Q: What does r2SCAN give for cubic CaTiF₆ (Fm3̄m)?
A: The bulk modulus K is 64 GPa.
In the lab, it shows a bulk modulus of 29 GPa (powder, 295 K, high-pressure X-ray diffraction).